Computed values

Compound, Space group, Case, measured, Functional, Remark, Result
ordered Cd0.2Zn0.8Se, R3m, "-2.25% (0001) biaxial strain, out-of-plane dimension fixed", "Cd0.2Zn0.8Se (alloy, zincblende, F-43m): band gap 2.37 eV (film, 300 K, spectroscopic ellipsometry)", r²SCAN+D3(BJ), -, computed minimum direct band gap 1.500 eV
Sr3BiS4, I4/mmm, -, -, r²SCAN+rVV10, -, ε2^inter(3 eV) 0.33; ε2^inter(5 eV) 6.5
LiRuO4, Cmcm, -, -, DFT (r2SCAN), -, magnetic moment on the ruthenium atom 0.40 Bohr magnetons
CsNb4Br11, Pmma, "O_Br defect, 4j site at (0.09, 0.5, 0.22), most favorable growth conditions for the defect", -, r²SCAN+rVV10 with HSE06 band edges, -, energy of formation for net charge +1 with the electron chemical potential at the VBM 0.96 eV; energy of formation for net charge 0 with the electron chemical potential at the VBM 1.06 eV; energy of formation for net charge -1 with the electron chemical potential at the VBM 1.97 eV
RbInICl, R3m, -, -, r²SCAN+rVV10, -, valence-band separation Ev1 − Ev2 0.96 eV
ordered Cd0.2Mg0.2Zn0.6S0.4Te0.6, Cm, -, -, DFT-PBEsol, doubtful, static dielectric constant κ 10.3
Sc4WMn5, P4/mmm, -, -, PET-OMat-S (machine-learned potential), -, K0 76 GPa
PtVO4(100) slab, I41md, -, -, DFT (r2SCAN), -, surface energy 0.80 J/m²